Simulation summary

When Ta4Pd (I4/m) is calculated with PBEsol+DMFT, the largest lasting magnetic moment of any d shell in the paramagnetic regime is 0.037 Bohr magnetons, the highest instantaneous on-site magnetic moment of the d electrons is 0.861 Bohr magnetons and the mass enhancement factor is 1.006.
We ran r²SCAN on AuGaSiF6 (No. 143) and found that its magnetization M is 0.00 Bohr magnetons per atom.
When SrZnOSe (P212121) is calculated with r²SCAN, the 3d-projected electron count per Zn site in the occupied bands is 9.9, the Zn 3d-band center vs. VBM (occupied states) is -5.71 eV, the 2p-projected electron count per O site in the occupied bands is 5.4, the O 2p-band center vs. VBM (occupied states) is -2.45 eV, the 4p-projected electron count per Se site in the occupied bands is 5.3 and the Se 4p-band center vs. VBM (occupied states) is -1.46 eV.
We ran r2SCAN+U on NaMgMoF6 (No. 163) and found that its ΔE_hull is 21 meV/atom and its D_calc is 3.61 g/cm3.
When K3Na2HgF9 (P-3m1) is calculated with r²SCAN, the mean Bader basin volume V_Bader of K is 20.8 Å^3, the mean Bader basin volume V_Bader of Na is 7.4 Å^3, the mean Bader basin volume V_Bader of Hg is 14.1 Å^3 and the mean Bader basin volume V_Bader of F is 16.8 Å^3.
When the C15 NdMg2(111)/cubic BAs(111)B interface, lattice match 2 is calculated with r2SCAN+rVV10 (remark: this method failed a lab check: work of separation), the ideal work of separation is 2.53 J/m^2.
When Fm-3m NbN(100) on Pnma GdGaO3(001) is calculated with r2SCAN+rVV10 with HSE06 band edges (remark: this method failed a lab check: a barrier's change between two metals on one substrate; 4f levels left out), the barrier height ΦBn is 1.53 eV and the barrier height ΦBp is 4.29 eV.
We ran r²SCAN on scheelite EuVO4 and found that its mh* (ab plane) is 3.3 m₀ and its effective mass of holes in the c direction is 7.4 m₀.
We ran r²SCAN on ZrCu3Zn9 (No. 12) and found that its ΔHf is -0.20 eV per atom.
We ran HSE on KFe2Mo2O10H3 (C2/m) and found that its calculated E_gap is 2.72 eV.
We ran r2SCAN with HSE06 band edges on Ce replacing Bi in Bi₄V₂O₁₁ (Cm) (4b position, fractional coordinates 0, 0.16, 0) (remark: The perfect crystal gains by a distortion that a defect or a carrier set off in another calculation, so it is probably unstable at 0 K, and these numbers are for the undistorted form) and found that its no. of unpaired e⁻ (charge +1) is 0.00, its no. of unpaired e⁻ (charge 0) is 1 and its no. of unpaired e⁻ (charge -1) is 2.
We ran r2SCAN+D4 on ZnAlBO4 (No. 82) (+1.6% biaxial strain in the (001) plane, other dimensions held) and found that its εs is 7.0.
We ran r2SCAN+rVV10 on Nb2PtS6 (No. 12) and found that its layer thickness z_max − z_min from atomic coordinates is 3.65 Å, its centre-to-centre layer separation in the crystal is 5.87 Å and its closest interlayer contact distance is 3.37 Å.
We ran r2SCAN+U on MgV4O10 (No. 38) (at 300 K) and found that its median group velocity of heat-carrying phonons along the direction of lowest thermal conductivity is 2.8 km/s and its κ-weighted median phonon lifetime for transport along the least conductive direction is 5.8 ps.
We ran r2SCAN with HSE06 band edges on a Dy atom occupying a Ba lattice site (Dy_Ba) in Ba2GaNbO6 (No. 225) (in the growth that favours it most) (remark: further charges may be stable) and found that its ΔHf (EF = E_VBM + Eg/2) is 0.72 eV.
When LiTl2Pu3O12 (No. 166) is calculated with HSE, the calculated smallest direct gap is 2.32 eV.
We ran revTPSS on paramelaconite (Cu4O3) and found that its μ_spin(Cu) is 0.49 Bohr magnetons. As measured, it has an ordered moment of 0.46 μB (for Cu, on Cu²⁺, the only magnetic site, by neutron diffraction, on a natural single crystal).
We ran WC on ordered W0.5Mo0.5Al (No. 47) and found that its DOS within ~0.2 eV of EF is 0.644 states/eV per atom.
When Cr4Al2SiC (No. 187) (at 6 GPa) is calculated with GGA-PBEsol, the DOS within ~0.4 eV of EF is 0.927 states/eV per atom, the spin polarization near EF is 0.88 % and the largest single-site spin moment (m_max) is 0.254 Bohr magnetons.
We ran r2SCAN with independent particles and HSE06's gap, at 589 nm on In3Al5O12 (Ia-3d) and found that its birefringence at 589 nm (if below the direct band gap) is 0.000 and its n at 589 nm (for ħω < direct Eg) is 1.87.
We ran r²SCAN on Zr5Fe2Pt (No. 140) and found that its main component Vzz of the EFG tensor at Fe is -3.46 ×10²¹ V/m² and its EFG asymmetry parameter η at the Fe site is 0.20.
When Ca3Ag4Au3 (No. 11) is calculated with r²SCAN, the D_calc is 8.65 g/cm3, the formation energy with respect to competing phases is 11 meV/atom, the E_coh is 3.31 eV per atom and the Fermi-level density of states is 0.35 per eV per atom.
When NiZrF6 (R-3) is calculated with HSE, the calculated smallest direct gap is 6.50 eV.
We ran GGA-PBEsol on the Pt2AgCu4 (11-20) surface (No. 160) (4.0 Å film) and found that its DOS within ~0.2 eV of EF is 0.736 states/eV per atom.
When SrBiAsO6 (P312) is calculated with PET-OMAD-S (machine-learned potential), the frequency of the lowest Γ-point optical mode (negative values denote imaginary frequencies) is 108.7 cm⁻¹.
When Ta3Nb2W (No. 74) is calculated with r²SCAN, the 5d-projected electron count per Ta site in the occupied bands is 4.0, the occupied Ta 5d band center relative to the Fermi level is -1.80 eV, the 4d-projected electron count per Nb site in the occupied bands is 4.3, the occupied Nb 4d band center relative to the Fermi level is -1.73 eV, the 5d-projected electron count per W site in the occupied bands is 5.0 and the occupied W 5d band center relative to the Fermi level is -1.98 eV.
We ran r²SCAN on the vacancy–N complex (Vac_La–N_O) in A-La2O3 (remark: the host may rearrange around N_O(+3); N_O(+3) may not be converged; the host may rearrange around v_La(-1)) and found that its binding energy of the complex (positive = bound) for N_O[3+] + Vac_La[-] ⇌ (N_O–Vac_La)[2+] is 4.75 eV.
When LuRhO3 perovskite is calculated with r²SCAN, the ΔE_hull is 0.0 meV/atom, the E_coh is 6.07 eV per atom and the D_calc is 9.79 g/cm3.
When Rh3Pd2B2 (No. 12) is calculated with r²SCAN, the rhodium 4d density of states at the Fermi energy per eV per rhodium atom is 1.29, the palladium 4d density of states at the Fermi energy per eV per palladium atom is 0.52 and the boron 2p density of states at the Fermi energy per eV per boron atom is 0.10.
When VSF3 (No. 14) is calculated with r2SCAN+U shifted to the HSE06 gap, the refractive index extrapolated to infinite wavelength is 2.00, the ε_inf is 4.02, the optical constant n at 589 nm is 2.92, the long-wavelength Δn is 0.209, the double refraction for 589 nm light is 1.079 and the optical absorption edge at 1 μm⁻¹ (direct transitions only) is 2.09 eV.
We ran r²SCAN on AgCuO2 (No. 14) and found that its modulus of rigidity is 32.4 GPa, its elastic modulus (E) is 87.9 GPa, its ν is 0.35, its D_calc is 7.30 g/cm3, its bulk modulus is 97.2 GPa and its universal anisotropy factor AU is 2.8. As measured, AgCuO2 (C2/m) has a bulk modulus of 118.2 GPa (high-pressure X-ray powder diffraction to 36 GPa).
We ran r²SCAN on Fe3Ga (I4/mmm) and found that its saturation magnetisation μ_0M_s is 1.81 T and its spin polarization at the Fermi level is -30 %.